{"formula": "Zr2Pd4In3", "sg": "P-3m1", "xc": "r2SCAN meta-GGA", "average imaginary part of the interband relative permittivity (800–2500 nm)": 31}
{"formula": "α-AlLiSi2O6", "case": "titanium on the aluminum site (TiAl), at the chemical potential limit most favorable to the defect", "xc": "r2SCAN with HSE06 band edges", "charge-state +1 formation energy (EF at the VB maximum) [eV]": -3.77, "charge-state -1 formation energy (EF at the VB maximum) [eV]": 6.56, "charge-state -2 formation energy (EF at the VB maximum) [eV]": 13.78, "charge-state -3 formation energy (EF at the VB maximum) [eV]": 20.55}
{"formula": "Ba4Se3", "sg": "R-3m", "xc": "HSE06 hybrid DFT", "ΔEf [eV/atom]": -1.93}
{"formula": "4H-ZnS", "xc": "r2SCAN meta-GGA", "r2SCAN electronic dielectric constant": 5.41, "experiment": "ZnS (phase not stated): electronic permittivity = 5.2 (optical dielectric constant)"}
{"formula": "Ru2NiZrB", "sg": "P4/mmm", "xc": "r2SCAN meta-GGA", "stiffness coefficient c11 [GPa]": 455, "stiffness coefficient c12 [GPa]": 136, "stiffness coefficient c13 [GPa]": 123, "stiffness coefficient c33 [GPa]": 424, "stiffness coefficient c44 [GPa]": 90.3, "stiffness coefficient c66 [GPa]": 114}
{"formula": "Sr6CaZr(BO3)6", "sg": "R-3", "xc": "r2SCAN meta-GGA", "minimum B–O interatomic distance [Å]": 1.36, "minimum Zr–O interatomic distance [Å]": 2.08, "minimum Ca–O interatomic distance [Å]": 2.37, "minimum Sr–O interatomic distance [Å]": 2.48}
{"formula": "crystalline AlTc in contact with amorphous HfO2", "xc": "r2SCAN meta-GGA", "remark": "a learned potential made the glass", "metal work function after separation from the dielectric [eV]": 4.529, "unrelaxed work of separation [J m⁻²]": 2.399}
{"formula": "Pt6FeNb", "sg": "P4/mmm", "xc": "r2SCAN meta-GGA", "maximum local spin magnetic moment μ_spin within a sphere [Bohr magnetons]": 3.58}
{"formula": "VF3", "sg": "I41/a", "xc": "r2SCAN+SOC", "spin magnetisation [T]": 0.33}
{"formula": "Pb2Cu2Cl7", "sg": "C2/m", "xc": "r2SCAN+U+rVV10", "ΔEf [eV/atom]": -1.00}
{"formula": "L12 Pd3Fe", "xc": "HSE06 hybrid DFT", "DOS near EF (about ±0.2 eV) [states/eV per atom]": 0.342, "spin polarization P close to the Fermi level [%]": -37.36, "highest spin magnetic moment among all atomic sites [Bohr magnetons]": 3.755, "experiment": "ordered moment = 2.73 μB (ordered AuCu3 type, for Fe)"}
{"formula": "SnZn2Se4", "sg": "I-42m", "case": "(100) surface plane, terminated by 2 Se, with Zn2Sn beneath, from the bulk band edges", "xc": "HSE06 hybrid DFT", "surface electron affinity (EA) [eV]": 4.70}
{"formula": "BeZn3Se4", "sg": "P-43m", "case": "selenium-site vacancy (VSe)", "xc": "r2SCAN with HSE06 band edges", "(2+/0) charge transition level above the VBM [eV]": 1.25, "(2+/0) charge transition level below the CBM [eV]": 1.74, "(0/2-) charge transition level above the VBM [eV]": 2.54, "(0/2-) charge transition level below the CBM [eV]": 0.45}
{"formula": "RuAgO4", "sg": "P-1", "xc": "r2SCAN shifted to the HSE06 gap", "calculated absorption onset energy minus bandgap [eV]": 0.03, "E_onset (direct absorption, α = 10/μm) [eV]": 1.39, "linear absorption coefficient (direct transitions, 589 nm) [per μm]": 52, "ideal solar cell efficiency η (thickness L = 0.5 μm, direct absorption) [%]": 32.5}
{"formula": "B5As2Sb3", "sg": "Imm2", "xc": "GAM", "electron effective mass [m0]": 0.32}
{"formula": "TlBS2", "sg": "R-3m", "xc": "r2SCAN meta-GGA", "slope of Eg versus pressure [meV/GPa]": -36.9, "calculated band gap volume deformation potential [eV]": 0.79, "calculated direct-gap volume deformation potential aV [eV]": 0.30, "K [GPa]": 21.5}
{"formula": "MnBaGeS4", "sg": "Fdd2", "xc": "r2SCAN+rVV10", "electron effective mass [m0]": 1.80}
{"formula": "RuMoVTa", "sg": "P4mm", "xc": "r2SCAN meta-GGA", "electronic density of states at the Fermi level N(EF) [per eV per atom]": 0.34}
{"formula": "NbSr2N3", "sg": "C2/c", "xc": "HSE03", "calculated smallest valence-to-conduction band gap at the same k-point [eV]": 3.193}
{"formula": "CsNb4O5F", "sg": "P4/mmm", "xc": "r2SCAN meta-GGA", "spin polarization P of the electric current (P < 0 for minority spin) [%]": 0.00, "lowest plasma frequency ωp along any direction [eV]": 0.68, "max. eigenvalue of the ωp tensor [eV]": 3.06, "ρλ product [10⁻¹⁶ Ω m²]": 36.8, "ρλ along the best axis [10⁻¹⁶ Ω m²]": 25.4, "resistivity scaling figure of merit ρ0 × λ (worst axis) [10⁻¹⁶ Ω m²]": 353.1}
{"formula": "CdAs2", "sg": "I4122", "xc": "r2SCAN meta-GGA", "density [g/cm³]": 5.71, "cohesive energy Ec [eV/atom]": 2.42, "experiment": "density = 5.8 g/cm³ (directly measured)"}
{"formula": "AlBAs2", "sg": "P-4m2", "case": "(100) surface plane, 16.4 Å thick film", "xc": "GGA-PBEsol", "surface energy per unit area [J m⁻²]": 0.83}
{"formula": "MgH4C4O6", "sg": "I222", "xc": "r2SCAN meta-GGA", "⟨q_Bader⟩(Mg) [e]": 1.78, "⟨q_Bader⟩(H) [e]": 0.38, "⟨q_Bader⟩(C) [e]": 1.12, "⟨q_Bader⟩(O) [e]": -1.29}
{"formula": "TmN3O9", "sg": "P21/c", "xc": "r2SCAN+rVV10", "remark": "4f levels left out", "formation energy relative to the convex hull [meV per atom]": 0.0, "density [g/cm³]": 3.86}